DFT results

crystal; space group; system; functional; remark; result; expt.
Ba5Sb; C2/m; -; DFT-r2SCAN; -; "average QTAIM charge of Ba 0.40 e; average QTAIM charge of Sb -2.01 e"; -
amorphous B74N26 at 3.061 g/cm³; -; -; r²SCAN+rVV10; "a learned potential made the glass; the glass is under strong stress; this method failed its lab check; its conductivities tend to be low"; "AF thermal conductivity at 100 K 0.501 W/(m·K); AF thermal conductivity at 150 K 0.983 W/(m·K); AF thermal conductivity at 200 K 1.47 W/(m·K); AF thermal conductivity at 250 K 1.89 W/(m·K); AF thermal conductivity at 400 K 2.74 W/(m·K); AF thermal conductivity at 500 K 3.06 W/(m·K)"; -
Sr2GaNbO6; I4/m; Pr_Sr defect; DFT-HSE06; "further charges may be stable; 4f levels left out"; "donor level (0/1+) above Ev 4.31 eV; donor level (0/1+) below Ec 0.64 eV"; -
BaAg5Al7; Imm2; -; DFT-r2SCAN; -; "G 47.9 GPa; E 120 GPa; Poisson's ratio (μ) 0.25; ρ_calc 5.92 g/cc; bulk modulus −V(∂P/∂V) 78.4 GPa; universal elastic anisotropy index 0.22"; -
silver antimony sulfide; P2/c; -; r²SCAN with spin–orbit coupling; -; "VB spin splitting 0.00 meV; valence-band linear Rashba/Dresselhaus spin-splitting coefficient 0.00 eV Å; CB spin splitting 0.00 meV; k-linear conduction-band spin-splitting coefficient 0.00 eV Å"; -
Ni2Ag5; C2/m; -; DFT-r2SCAN; -; cell volume per atom 15 A^3/atom; -
Bi6ZnO7(PO4)2; C2; H_i defect; r²SCAN with HSE06 band edges; -; "transition level (1-/1+) above Ev 3.25 eV; transition level (1-/1+) below Ec 0.81 eV"; -
LaY2Cu; P4mm; -; DFT-r2SCAN; -; "unscreened plasma energy of the conduction electrons 2.84 eV; smallest principal value of unscreened ħω_p 1.40 eV; lowest plasmon energy 11.40 eV; −Re(ε)/Im(ε) at a wavelength of 633 nm 0.38; solar absorptance at zero transmittance 40 %; T_vis of a 10 nm film 32 %"; -
MnFe(PO4)2; Pmc2_1; -; r²SCAN+U and HSE06; -; "44 component of the elastic stiffness tensor in Voigt notation 50.9 GPa; 55 component of the elastic stiffness tensor in Voigt notation 48.5 GPa; 66 component of the elastic stiffness tensor in Voigt notation 22.3 GPa"; -
RuIr3; P4/mmm; -; DFT-r2SCAN; -; DOS within ~0.4 eV of EF 0.879 states/eV per atom; -
La6Ni2Ru; P2_1/c; -; DFT-r2SCAN; -; calculated VBM–CBM gap 0.0 eV; -
zincblende Si0.5Ge0.5; -; O_i–P_Ge pair, atomically ordered alloy; DFT-HSE06; -; "transition level (1-/1+) above Ev 0.94 eV; transition level (1-/1+) below Ec 0.16 eV"; -
anatase titanium dioxide; -; B_i diffusion, +3 charge state; DFT-HSE06; -; 3D migration energy barrier Em 1.02 eV; -
BaWF7; P21/c; -; r²SCAN+U; -; "W–F nearest-neighbor distance 1.86 Å; Ba–F nearest-neighbor distance 2.44 Å"; -
Cu5Au4; I4/mmm; -; DFT-r2SCAN; -; formation enthalpy 0.0 eV/atom; -
monoclinic Ag2SiS3(001)/cubic BeS(100); -; -; r²SCAN+rVV10; -; "work of separation 0.972 J/m²; shortest nearest-neighbour distance across the interface 2.04 Å; potential step due to the interface dipole -0.438 eV"; -
TlCu(SO4)2; P-3; -; r²SCAN shifted to the HSE06 gap; -; "calculated optical absorption onset relative to Eg 0.09 eV; direct absorption onset at α = 10 μm⁻¹ 1.40 eV; α_direct at λ = 589 nm 37 per μm; ideal solar cell efficiency η (thickness L = 0.5 μm, direct absorption) 30.0 %"; -
Pd8Zn; I4/mmm; -; GFN1-xTB (tight binding); -; minimum optical phonon frequency ω_min at the Γ point (imaginary modes negative) 50.23 cm-1; -
HfSnO4(001) slab; P2/c; 10.5 Å thick film; r²SCAN+D3(BJ); -; surface ionization potential 7.0 eV; -
Fe2Al2Se5; P-3m1; -; r²SCAN+rVV10; -; calculated VBM–CBM gap 0.1 eV; -
gold(I) sulfide; Cmcm; -; DFT-r2SCAN; -; "electron DOS effective mass 0.45 m0; conduction band effective density of states Nc at 300 K 7.6e+18 per cm³; gap to the next-higher conduction band 0.62 eV; effective mass of a hole (m*h) 0.74 m0; valence-band density-of-states effective mass 2.1 m0; effective density of states for holes at T = 300 K 7.6e+19 per cm³"; -
B4P2AsSb; P-4m2; -; DFT-HSE06; -; conduction-band effective mass 0.30 m0; -
MgZnSi2P4; I-4; -; DFT-r2SCAN; -; "m* of holes parallel to the (001) plane 0.60 m0; hole mass parallel to the c-axis 0.45 m0"; -
ZnCdHg3S2Te3; Pm; -0.5% biaxial strain in the (001) plane; DFT-r2SCAN; -; "maximum first-shell S–neighbour separation r_max 2.708 Å; ε⊥ (normal to the (001) plane) 0.399 %"; -
β-Ta2N(10-10)/trigonal BaSb2O6(10-11); -; -; r²SCAN+rVV10; -; "shortest nearest-neighbour distance across the interface 1.86 Å; potential step due to the interface dipole -0.11 eV"; -
MgRhZn(001) slab; I4/mmm; 13.6 Å thick film; DFT-PBEsol; -; work function Φ 3.9 eV; -
orthorhombic magnesium silicon nitride; Pna2_1; Mg_Si defect, defect formation energy minimized over growth conditions; r²SCAN with HSE06 band edges; -; "E_form at the VBM (q = -1) 5.34 eV; E_form at the VBM (q = -2) 7.45 eV"; -
FeCoAl2; P4/mmm; -; WC; -; formation enthalpy -0.5 eV/atom; -
B2 CeHg; -; -; DFT-r2SCAN; -; Ce–Hg nearest-neighbor distance 3.34 Å; -
Li2InGaS4; I-4; -; DD-r²SCANH; -; calculated Eg^dir 4.458 eV; -
NaMgF3; Pnma; -; r²SCANh; -; "lattice parameter along the a axis 5.468 Å; b 7.603 Å; c-axis length 5.306 Å"; a = 5.503 Å (291 K, X-ray powder diffraction, on the paper's own axes)
SrGa4O7; Pmn2_1; -; DFT-r2SCAN; -; "G 24.8 GPa; E 60.8 GPa; Poisson's ratio (μ) 0.23; ρ_calc 4.69 g/cc; bulk modulus −V(∂P/∂V) 36.6 GPa; universal elastic anisotropy index 0.39"; -